The element titanium (Ti) has a first electron affinity of 0.076 eV. The element lanthanum (La) has a first electron affinity of 0.56 eV. Phosphorus (P)'s first electron affinity is 0.75 eV. The element indium (In) has a first electron affinity of 0.38 eV. For hafnium (Hf), the first electron affinity is 0.18 eV.